Simulation summary

| Compound | Symmetry | System | Method | Remark | ΔH_f [eV atom⁻¹] | lab value |
|---|---|---|---|---|---|---|
| PbBeSTe | I-4m2 | - | SevenNet-l3i5 (machine-learned potential) | - | -0.14 | - |
| MgLu2SiO6 | I4/m | - | DFT (r2SCAN) | - | -3.33 | - |
| Zr2Co | I4/mcm | - | DFT (LDA) | - | -0.31 | formation enthalpy -79.19 kJ/mol, or -0.2736 eV/atom (298 K, direct synthesis calorimetry) |
| LaPt2AgSi2 | P-3m1 | - | r²SCAN+SOC | - | -0.79 | - |
| Sn6Bi3Sb | R3m | - | r²SCAN+rVV10 | - | 0.06 | - |
| Cu2BrI | P4_2cm | - | MS2 | doubtful: it includes the strain energy of another functional's geometry | -0.11 | - |
| Ti6V2Mo | P-1 | - | DFT (r2SCAN) | - | 0.01 | - |
| Si3O6At | C2/m | - | r²SCAN+rVV10 | - | -2.71 | - |
| YZr2Zn3 | P4/mmm | - | DFT (r2SCAN) | - | -0.32 | - |
| TiRu2RhAl2 | P4mm | - | hybrid DFT (HSE06) | - | -1.08 | - |
| LiTl2AlCl6 | Fm-3m | - | DFT (PBEsol) | - | -1.41 | - |
| SnAsTe3 | R3m | - | optB88-vdW | - | -0.09 | - |
| Ba2Sr2SnS5 | P1 | P1 atomic arrangement with 50% mixed pairs | vdW-DF2 | doubtful: it includes the strain energy of another functional's geometry | -2.02 | - |
| LiNaNb2Se6 | Pmm2 | - | DFT (LDA) | doubtful: it includes the strain energy of another functional's geometry | -0.60 | - |
| BaAuBi | P-6m2 | - | r²SCAN+rVV10 | - | -0.89 | - |
| NbAuAl2 | P4/mmm | - | DFT (r2SCAN) | - | -0.46 | - |